Simulation summary

At the r2SCAN level, cubic sodium silver sulfide NaAg3S2 [Fd-3m, #227] shows a volume of 19.9 Å³/atom. In the lab, it shows a volume of 19.66 Å³/atom (diffraction).

According to r2SCAN, tetragonal LaMnSbO [P4/nmm, #129] has a volume of 21.7 Å³/atom.

At the r2SCAN level, monoclinic cesium lithium cadmium telluride CsLiCd3Te4 [Cm, #8] shows a volume of 34.7 Å³/atom.

According to r2SCAN+rVV10, monoclinic KPdO(PO4) [C2/m, #12] has a volume of 14.5 Å³/atom.

At the r2SCAN level, orthorhombic barium zinc oxide BaZn2O3 [Cmc2_1, #36] shows a volume of 14.9 Å³/atom.

At the HSE06 level, delafossite AgScO2 shows a volume of 13.8 Å³/atom.

According to PET-OMAD-S (machine-learned potential), Mg2Si [Fm-3m] (-0.5% biaxial strain in the (110) plane) has a volume of 20.9 Å³/atom. Measurements on unstrained Mg2Si (Fm-3m) find a volume of 21.34 Å³/atom (diffraction).

According to r2SCAN+rVV10, orthorhombic lithium copper iodide Li2CuI3 [Imm2, #44] has a volume of 30.0 Å³/atom.

According to r2SCAN+rVV10, orthorhombic rubidium hexafluoroplumbate(IV) [Cmcm, #63] has a volume of 15.9 Å³/atom.

According to PBE, NaBeWN3 [Cmcm] has a volume of 11.2 Å³/atom.

According to r2SCAN, cubic thallium silver telluride TlAgTe [F-43m, #216] has a volume of 29.2 Å³/atom. In the lab, TlAgTe (Pnma) shows a volume of 27.44 Å³/atom (diffraction).

At the LDA level, orthorhombic Al3P2Sb [Imm2, #44] shows a volume of 22.5 Å³/atom.

According to r2SCAN, HBO [Pca21] has a volume of 8.5 Å³/atom.

At the r2SCAN level, hexagonal tungsten molybdenum carbide W3MoC4 [P-6m2, #187] shows a volume of 10.4 Å³/atom.

At the revTPSS level, rocksalt caesium iodide shows a volume of 60.5 Å³/atom. Measurements on CsI (Pm-3m) find a volume of 47.62 Å³/atom (diffraction).

At the PET-MAD-S 1.6 (machine-learned potential) level, cubic MgCNi3 [Pm-3m, #221] shows a volume of 10.8 Å³/atom.